Calculated properties

- orthorhombic Al$_{4}$CuIrCa$_{2}$ (Amm2): r²SCAN optical absorption per unit volume of a small spherical particle in water between 400 and 700 nm 21 μm²/μm³, optical absorption per unit volume of a small spherical particle in water between 700 and 1350 nm 6.0 μm²/μm³
- monoclinic Hg$_{2}$Cd$_{4}$S$_{3}$TeSe$_{2}$ (Cm), -2.4% biaxial strain parallel to (001): r²SCAN softest optical mode frequency at q = 0 (negative if unstable) 18.07 1/cm
- cubic IrVGe (F$\bar{4}$3m), (110) surface plane, outermost layer IrVGe, subsurface IrVGe: r²SCAN work function Φ 4.48 eV
- trigonal Al$_{2}$InLa$_{3}$ (P$\bar{3}$m1): r²SCAN bulk resistivity times mean free path along the axis where the product is largest 56.6 ×10⁻¹⁶ Ω m²
- cubic ZnCdNa$_{2}$F$_{6}$ (Fm$\bar{3}$m): r²SCAN conduction-band effective mass 0.49 m_0
- 27R-silicon carbide, uniaxially strained by -1.5% along [1$\bar{1}$00]: MEAM (force field) volume 10.3 Å³/atom; vs measured: unstrained SiC (27-layer polytype, R3m): volume = 10.34 Å³/atom (diffraction)
- orthorhombic InSr$_{2}$As$_{2}$ (Cmc2$_{1}$): r2SCAN+rVV10 E$_{f}$ -1.01 eV atom⁻¹
- LaCuSnS3 (Cmcm): HSE06 computed bandgap energy 1.96 eV
- triclinic C$_{6}$H$_{12}$Ga$_{4}$O$_{18}$P$_{6}$ (P$\bar{1}$), (10$\bar{1}$) surface plane, outermost layer half a plane of O, subsurface half a plane of H, half a plane of H, half a plane of O and CO, from the bulk band edges: r2SCAN+rVV10 surface electron affinity χ 3.46 eV
- orthorhombic Ga$_{2}$PdHf (Pnma): r²SCAN electric field gradient V$_{zz}$ at Hf -4.96 ×10²¹ V/m², asymmetry parameter of the electric field gradient at Hf 0.19, abs(C$_{Q}$) for Hf 404 MHz, highest Hf NQR frequency 86.3 MHz, electric field gradient V$_{zz}$ at Pd -2.37 ×10²¹ V/m², asymmetry parameter of the electric field gradient at Pd 0.71
- cubic perovskite strontium hafnate, electrons as charge carriers: r2SCAN + SOC peak thermoelectric power factor per relaxation time at 300 K 7.2 ×10¹⁰ W/(m K² s), peak thermoelectric power factor per relaxation time at 600 K 27 ×10¹⁰ W/(m K² s), peak thermoelectric power factor per relaxation time at 900 K 55 ×10¹⁰ W/(m K² s)
- monoclinic C$_{6}$H$_{16}$Cl$_{2}$N$_{4}$O$_{10}$ (P2$_{1}$/c): r2SCAN+rVV10 C 2p PDOS per atom integrated over occupied states 2.6, centre of gravity of the occupied C 2p states with respect to the top of the valence band -5.34 eV, H 1s PDOS per atom integrated over occupied states 0.6, centre of gravity of the occupied H 1s states with respect to the top of the valence band -6.23 eV, O 2p PDOS per atom integrated over occupied states 4.7, centre of gravity of the occupied O 2p states with respect to the top of the valence band -3.58 eV
- ZrTiNbN3 (C2/c), (010) surface, 14.0 Å film: HSE12s (remark: doubtful: it includes the strain energy of another functional's geometry) surface energy per unit area 2.62 J/m2
- Si$_{0.5}$Sm$_{0.5}$O$_{1.27}$N$_{0.32}$/Si$_{3}$Ge gate stack: dielectric-dependent PBE0 (remark: a learned potential made the glass; this method failed its lab check; 4f levels left out) computed insulator band gap 5.434 eV
- ZnGeAsP (I212121): HSEsol low-frequency dielectric constant 12.3
- trigonal Zn$_{2}$Rh$_{3}$Hf (P$\bar{3}$m1): r²SCAN electron-phonon interaction constant λ$_{el}$-ph 0.14, proportion of the total e-ph coupling strength λ carried by the three lowest-lying branches 30 %, T$_{c}$ 0.00 K, anisotropic T$_{c}$ 0.00 K, γ (with electron-phonon mass enhancement) 4.9 mJ/(K² mol of formula units), spin-summed Fermi-level DOS 0.30 per eV per atom